We ran r2SCAN with HSE06 band edges on O_F in YF3 (P6_3/m, hexagonal) and found that its (+/2+) charge transition level above the VBM is 1.31 eV, its (+/2+) charge transition level below the CBM is 9.12 eV, its (0/+) charge transition level above the VBM is 1.75 eV, its (0/+) charge transition level below the CBM is 8.68 eV, its (-/0) charge transition level above the VBM is 4.18 eV and its (-/0) charge transition level below the CBM is 6.25 eV.

When BaYSe2 (R3m, rhombohedral) is calculated with r2SCAN+rVV10, the wavelength of the dip in R(λ) is 600 nm and the reflectivity at the dip is 7 %.

We ran r²SCAN on Ca2Pd3AgSn4 (P-4m2, tetragonal) and found that its calculated band-gap energy (incl. SOC) is 0.00 eV.

We ran r2SCAN+rVV10 with HSE06 band edges on V_Ca in SrCa2BiN (P4/mmm, tetragonal) (at the chemical potential limit most favorable to the defect) and found that its formation energy at the VBM for charge state 0 is 2.38 eV, its formation energy at the VBM for charge state -1 is 2.38 eV and its formation energy at the VBM for charge state -2 is 2.40 eV.

When HfNi4As2 (P4_2/mnm, tetragonal) is calculated with r²SCAN, the total e–ph coupling constant is 0.45, the proportion of the total e-ph coupling strength λ carried by the three lowest-lying branches is 15 %, the superconducting transition temperature is 0.60 K, the T_c (anisotropic) is 0.75 K, the McMillan T_c is 0.69 K and the superconducting transition temperature from the Allen–Dynes formula is 0.71 K.

We ran r²SCAN on NiSbF (Pmmn, orthorhombic) and found that its elastic stiffness C44 is 11.4 GPa, its elastic stiffness C55 is 27.6 GPa and its elastic stiffness C66 is 66.7 GPa.

When hexagonal TbInO3 (P6_3cm, hexagonal) is calculated with HSE, the volume per atom is 14.1 A^3/atom. Experimentally, TbInO3 (P63cm) has a volume of 14.14 Å³/atom (273 K, diffraction).

We ran r²SCAN on VMnFe4Si2 (R-3m, rhombohedral) and found that its reflectance at a wavelength of 450 nm is 61 %, its reflectance at a wavelength of 550 nm is 56 %, its reflectance at a wavelength of 633 nm is 56 % and its reflectance at a wavelength of 650 nm is 55 %.